First-principles data

formula & space group & system & method & remark & result & expt. \\
\hline
Sc6TeO12 & R-3 & electrons & HSE06 + spin-orbit coupling & - & highest power factor over relaxation time (300 K) 5.7 ×10¹⁰ W/(m K² s); highest power factor over relaxation time (600 K) 11 ×10¹⁰ W/(m K² s); highest power factor over relaxation time (900 K) 12 ×10¹⁰ W/(m K² s) & - \\
Sc8GeTe4Se3 & R-3m & - & DFT-r2SCAN & - & shear modulus 45.6 GPa; Young's modulus 114 GPa; Poisson ratio 0.25; density 5.33 g/cm³; hydrostatic bulk modulus 75.1 GPa; universal anisotropy index 0.74 & - \\
Li$_{3}$La$_{2}$V$_{4}$O$_{12}$ & P4$_{2}$/mmc, tetragonal & double counting: following, bands: pbesol, kelvin: 600 & PBEsol+DMFT at 600 K & - & magnetic ions' share of the states at the poorer edge of the gap by DMFT, taken as 0 if there is no gap or a wide band sets it 0.00 % & - \\
MgSeF$_{6}$ & P2$_{1}$/c, monoclinic & - & DFT-r2SCAN & - & elastic constant (C11) 50.2 GPa; elastic constant (C12) 24.2 GPa; elastic constant (C13) -17.2 GPa; elastic constant (C22) 71.2 GPa; elastic constant (C23) -1.4 GPa; elastic constant (C33) 115 GPa & - \\
Fm-3m LiCl(100) on R-3c RhF3(01-12) & - & - & r²SCAN+rVV10 & - & work of separation 1.16 J/m²; shortest distance across 1.93 Å; interface dipole -0.971 eV & - \\
klockmannite CuSe & P63/mmc & - & DFT-r2SCAN & - & volume 19.9 Å³/atom & volume 19.31 Å³/atom (diffraction) \\
W$_{3}$Ru$_{3}$Pt$_{2}$ & Pmmm, orthorhombic & - & DFT-r2SCAN & - & interband ε2 (0.5 eV) 91; interband ε2 (0.75 eV) 84; interband ε2 (1 eV) 67; interband ε2 (1.25 eV) 51; interband ε2 (1.5 eV) 45; interband ε2 (2 eV) 39 & - \\
Nb$_{4}$GaC$_{2}$S & P-6m2, hexagonal & - & DFT-r2SCAN & - & nearest neighbours (Nb–C) 2.18 Å; nearest neighbours (Nb–S) 2.59 Å; nearest neighbours (Nb–Ga) 2.83 Å & - \\
KInH2 & Cmcm & - & DFT (LDA) & - & highest zone-centre vibration of the computed cell 1499 cm⁻¹ & - \\
PtCuNi & P3m1, trigonal & - & AM05 & doubtful & net magnetic moment 0.17 μB/atom & - \\
SrIrSiN & P4/nmm, tetragonal & - & DFT-r2SCAN & - & density 7.89 g/cm³; cohesive energy 5.76 eV/atom; states at Fermi level 0.096 per eV per atom & - \\
Cu$_{2}$O(110) covered by ZrS$_{3}$(001) & - & - & r²SCAN+rVV10 & - & work of separation 0.748 J/m²; shortest distance across 2.13 Å; interface dipole 0.223 eV & - \\
BeHg$_{6}$Te$_{7}$ & R3, rhombohedral & V$_{Te}$[0] defect (site 2 of 3), 28-atom supercell & B3PW91 & - & calculated widest gap near the Fermi level 1.721 eV; calculated gap between filled and empty levels 1.721 eV & - \\
ilmenite-type NaMgCl$_{3}$ & - & - & DFT-r2SCAN & - & electrons per atom (filled shells, Cl 3p) 5.8; band centre from the valence band top (filled shells, Cl 3p) -1.07 eV & - \\
FeCr$_{2}$O$_{4}$ & I4$_{1}$/amd, tetragonal & for T = 300 K & r²SCAN+U & - & frequency below which heat is carried (50%) 73 cm-1; frequency below which heat is carried (90%) 255 cm-1 & - \\
CoCu & R-3m, rhombohedral & - & DFT-r2SCAN & the magnetic order is undecided & net magnetic moment 0.00 μB/atom & - \\
ScFe5Al7 & Imm2 & - & DFT-r2SCAN & - & states at the Fermi level per eV per atom of its element (Sc 3d) 0.58; states at the Fermi level per eV per atom of its element (Fe 3d) 0.47; states at the Fermi level per eV per atom of its element (Al 3p) 0.16 & - \\
Heusler Pd2MnAl & Fm-3m & - & DFT-r2SCAN & - & bulk modulus 155 GPa & - \\
La$_{3}$Ga$_{5}$O$_{12}$ & Ia-3d, cubic & - & DFT-r2SCAN & - & energy above hull 0.0 meV/atom; cohesive energy 5.75 eV/atom; density 6.26 g/cm³ & - \\
C$_{6}$H$_{6}$CdINO$_{3}$ & P-1, triclinic & p-type transport & HSE06 + spin-orbit coupling & The holes are so heavy that they may hop rather than move in bands, which the calculation assumes & Seebeck coefficient at 900 K (doping 1e+18 per cm³) 758 μV/K; Seebeck coefficient at 900 K (doping 1e+19 per cm³) 560 μV/K; Seebeck coefficient at 900 K (doping 1e+20 per cm³) 360 μV/K; Seebeck coefficient at 900 K (doping 1e+21 per cm³) 156 μV/K & - \\
Na3NiF6 & P21/c & - & r²SCAN+U & - & elastic constant (C11) 87.5 GPa; elastic constant (C12) 42.7 GPa; elastic constant (C13) 30.1 GPa; elastic constant (C22) 106 GPa; elastic constant (C23) 32.3 GPa; elastic constant (C33) 92.3 GPa & - \\
BaCoTeO$_{6}$ & C2, monoclinic & - & GW (G0W0 from r²SCAN) & - & calculated least direct gap 2.01 eV; calculated band gap with spin-orbit coupling 2.00 eV; quasiparticle weight at valence top 0.68; quasiparticle weight at conduction bottom 0.65 & - \\
Cu$_{2}$MgSiS$_{4}$(010)/AgGaTe$_{2}$(103) & - & - & r²SCAN+rVV10 with HSE06 band edges & - & valence offset (film less substrate) -0.72 eV; conduction offset (film less substrate) 1.33 eV & - \\
Nb$_{2}$VGe$_{2}$ & P4/mbm, tetragonal & - & DFT-r2SCAN & - & states at the Fermi level per eV per atom of its element (Nb 4d) 0.49; states at the Fermi level per eV per atom of its element (V 3d) 0.88; states at the Fermi level per eV per atom of its element (Ge 4s) 0.006; states at the Fermi level per eV per atom of its element (Ge 4p) 0.053 & - \\
SrPdCuSb$_{2}$ & P4/nmm, tetragonal & - & DFT-r2SCAN & - & field gradient Vzz (Sr) 0.16 ×10²¹ V/m²; field gradient's asymmetry (Sr) 0.00; quadrupole coupling size (Sr) 1.17 MHz; highest NQR line (Sr) 0.194 MHz; field gradient Vzz (Pd) 1.45 ×10²¹ V/m²; field gradient's asymmetry (Pd) 0.00 & - \\
Ge$_{9}$Si$_{2}$C & P3m1, trigonal & - & DFT-r2SCAN & - & density of states within about 0.4 eV of the Fermi level 0.078 states/eV per atom & - \\
KCo$_{4}$O$_{8}$ & I4/m, tetragonal & double counting: following, bands: r2scan, kelvin: 600 & r²SCAN+DMFT at 600 K & - & magnetic ions' share of the states at the poorer edge of the gap by DMFT, taken as 0 if there is no gap or a wide band sets it 0.00 % & - \\
CsAlTiO$_{4}$(111) & F-43m, cubic & - & DFT-r2SCAN & may be polar & surface energy 1.16 J/m2 & - \\
EuRhGe$_{3}$ & I4mm, tetragonal & - & DFT-r2SCAN & - & states at the Fermi level 0.48 per eV per atom & - \\
PuFeAl2 & Cmcm & - & DFT-r2SCAN & - & share of the positive part of the expansion at 300 K that modes with a negative Grüneisen parameter cancel, by r2SCAN 0.00 %; mean linear thermal expansion at 300 K in the full quasi-harmonic approximation by r2SCAN 13.2 10⁻⁶/K & - \\
PbSc3(BO3)4 & R32 & - & DFT-r2SCAN & - & net spin moment (with spin-orbit coupling) 0.75 μB per formula unit & - \\
ScRuPdIn & F-43m & - & DFT-r2SCAN & - & mean Bader basin volume (Sc) 10.1 Å³; mean Bader basin volume (Ru) 20.6 Å³; mean Bader basin volume (Pd) 19.6 Å³; mean Bader basin volume (In) 16.5 Å³ & - \\